Computed values

Q: What does r²SCAN+rVV10 give for Sr4IrPt3 [P-3m1, #164]?
A: The ΔEf is -0.64 eV per atom.

Task: estimate the PET-OMAD-S (machine-learned potential) result for TaTiRh6 [Fm-3m, #225].
Answer: ΔEf -0.64 eV per atom

Q: What does r²SCANh give for Y3AlO6 [R-3, #148]?
A: The ΔEf is -3.72 eV per atom.

Q: What does r²SCAN+rVV10 give for Li2BaSnS4 [I-42m]?
A: The ΔEf is -1.47 eV per atom.

Task: estimate the optB88-vdW result for B2 MgSc.
Answer: ΔEf -0.02 eV per atom

Task: estimate the GGA-PBE result for PrRu3B2 [P6/mmm, #191].
Answer: ΔEf -0.37 eV per atom

Q: What does r²SCAN give for Ba4Fe3CrO8 [P-4]?
A: The ΔEf is -2.07 eV per atom.

Task: estimate the r²SCAN+rVV10 result for Ca2ThSb2I2 [R-3m].
Answer: ΔEf -1.47 eV per atom

Q: What does r²SCAN+rVV10 give for YIn2Te [P4/mmm, #123]?
A: The ΔEf is -0.73 eV per atom.

Task: estimate the r²SCAN result for Li3Bi [P6/mmm].
Answer: ΔEf -0.50 eV per atom
Measurements on Li3Bi (Fm-3m) find a formation enthalpy of -230 kJ/mol.

Q: What does r²SCAN+rVV10 give for Si2C8PO4(PO4) [P3, #143]?
A: The ΔEf is -1.46 eV per atom.

Q: What does r²SCAN+D4 give for SbNS2F6 [C2/m, #12]?
A: The ΔEf is -1.65 eV per atom.

Task: estimate the r²SCAN result for KRuO3 [Cmcm, #63].
Answer: ΔEf -1.33 eV per atom

Q: What does HSE give for Rb2NaCuCl6 [Fm-3m, #225]?
A: The ΔEf is -1.38 eV per atom.

Task: estimate the r²SCAN+rVV10 result for caesium tetraiodomercurate (Cs2HgI4) [P21/m, #11].
Answer: ΔEf -1.20 eV per atom

Task: estimate the HSE06+D3 result for HfGeTe4 [Pmn21, #31].
Answer: ΔEf -0.53 eV per atom

Task: estimate the r²SCAN result for Sr4CdZnP4 [P21/m, #11].
Answer: ΔEf -1.08 eV per atom

Task: estimate the r²SCAN result for ZrBeSi [P63/mmc, #194].
Answer: ΔEf -0.79 eV per atom

Task: estimate the r²SCAN result for Pd2P3S [P-1, #2].
Answer: ΔEf -0.48 eV per atom

Task: estimate the r²SCAN+rVV10 result for LaAgSI2 [R-3m, #166].
Answer: ΔEf -1.43 eV per atom

Q: What does MS2 give for wurtzite boron monophosphide [P63mc, #186]?
A: The ΔEf is -0.52 eV per atom.
In experiments on BP (F-43m), the formation enthalpy is -115 kJ/mol (from β-rhombohedral boron and white phosphorus, at 298 K, by fluorine combustion calorimetry).

Task: estimate the r²SCAN+U result for KCoO2 [Pca21, #29].
Answer: ΔEf -1.40 eV per atom

Q: What does r²SCAN+rVV10 give for Y3CI4 [C2/m, #12]?
A: The ΔEf is -1.33 eV per atom.

Q: What does HSE give for RaCuO2I [Cmcm, #63]?
A: The ΔEf is -1.44 eV per atom.

Q: What does r²SCAN give for NaEuIr4P4 [P4/mmm, #123]?
A: The ΔEf is -0.78 eV per atom.

Task: estimate the r²SCAN result for CsRb2LuF6 [P42/n].
Answer: ΔEf -3.55 eV per atom

Task: estimate the r²SCAN result for CdHf(CN2)3 [P-6c2].
Answer: ΔEf -0.36 eV per atom

Task: estimate the r²SCAN+rVV10 result for Rb2LiVCl6 [P-3m1, #164].
Answer: ΔEf -2.09 eV per atom

Q: What does r²SCAN give for TiMn2Pt3Sb3 [Cc, #9]?
A: The ΔEf is -0.72 eV per atom.

Q: What does r²SCAN give for Ba5O4(O2) [Cm]?
A: The ΔEf is -2.57 eV per atom.

Task: estimate the r²SCAN+rVV10 result for CsScBr3 [P63/mmc, #194].
Answer: ΔEf -1.95 eV per atom

Task: estimate the DFT-LDA result for LiAgIn2Te4 [I-4, #82].
Answer: ΔEf -0.40 eV per atom